Calculations on Ti3Fe2Ru (P4/mmm, No. 123) with DFT (r2SCAN) yield a unscreened plasma energy of free electrons of 3.27 eV, a least unscreened plasma energy over polarisations of 1.78 eV, a lowest plasmon of 10.76 eV, a sunlight absorbed by an opaque piece of 43 %, a daylight through a 10 nm film of 13 % and a width of hyperbolic range of 0.00 eV. With DFT (r2SCAN), we obtain for Ce2BiH3 (C2/m) an energy of formation of -0.8 eV per atom. Calculations on SrLaPt2P2 (P-3m1) with DFT (r2SCAN) yield an elastic constant (C11) of 205 GPa, an elastic constant (C12) of 108 GPa, an elastic constant (C13) of 51.0 GPa, an elastic constant (C33) of 142 GPa, an elastic constant (C44) of 40.4 GPa and an elastic constant (C14) of -4.8 GPa. With DFT (r2SCAN), we obtain for YPt2Zn3 (Immm, No. 71) an energy of formation of -0.7 eV per atom. With DFT (r2SCAN), we obtain for Ba4Be4Si19 (R3c) a calculated band gap of 0.3 eV. Calculations on BiSb (Imm2, No. 44) with r2SCAN+rVV10 yield an interband ε2 (0.5 eV) of 174, an interband ε2 (0.75 eV) of 108, an interband ε2 (1 eV) of 87, an interband ε2 (1.25 eV) of 61, an interband ε2 (1.5 eV) of 49 and an interband ε2 (2 eV) of 48. With r2SCAN+rVV10, we obtain for K2P2S6 (Immm, No. 71) a volume of 25 Å³ per atom. With r2SCAN+rVV10, we obtain for Ge (100) with an OsAs2 (101) overlayer a work of separation of 1.83 J/m², a shortest distance across of 2.44 Å and an interface dipole of 0.372 eV. With r2SCAN+U, we obtain for pyr-FeF3 a volume of 17 Å³ per atom. As measured, it has a volume of 17.20 Å³/atom (diffraction). Calculations on C13H13BrN2O5 (P21, No. 4) with r2SCAN+rVV10 yield a mean Bader charge (C) of 0.30 e, a mean Bader charge (H) of 0.13 e, a mean Bader charge (O) of -0.92 e, a mean Bader charge (N) of -0.43 e and a mean Bader charge (Br) of -0.10 e. With hybrid DFT (HSE06), we obtain for Co(C4H6N8)(N3)2 (010) (P-1, No. 2) (2 N termination above CH2N (out of CH2N4) and N, from the bulk band edges) a surface ionization energy of 6.2 eV. Calculations on LaYCu (I4mm, No. 107) with DFT (r2SCAN) yield an electrons per atom (filled shells, Cu 3d) of 9.7 and a band centre from the Fermi level (filled shells, Cu 3d) of -3.16 eV. Calculations on AgInSe2O8 (C2/m, No. 12) with hybrid DFT (HSE06) yield a density of 4.513 g/cm³, a mean distance to the nearest neighbour of 1.732 Å, a lattice constant a of 8.635 Å, a lattice constant b of 5.609 Å, a lattice constant c of 7.735 Å and a β of the conventional cell of 87.37 °. Calculations on AcTc2O8Br (C2/m) with hybrid DFT (HSE06) yield a calculated least direct gap of 3.11 eV, a calculated band gap with spin-orbit coupling of 2.91 eV and a calculated least direct gap with spin-orbit coupling of 2.97 eV. With DFT (r2SCAN), we obtain for MgCuAs (P4/nmm, No. 129) (temp. 300 K) a lattice thermal conductivity (a) of 1.7 W/(m K), a lattice thermal conductivity (b) of 1.7 W/(m K) and a lattice thermal conductivity (c) of 1.6 W/(m K). Calculations on a random alloy of (Sb0.75Rh0.25)2Se3 (Pnma, No. 62) with r2SCAN+rVV10 (remark: The cell didn't keep the structure that is given, since its atoms moved up to 1.2 Å from their sites, so its values are those of a distorted form) yield an energy of formation of -0.3 eV per atom.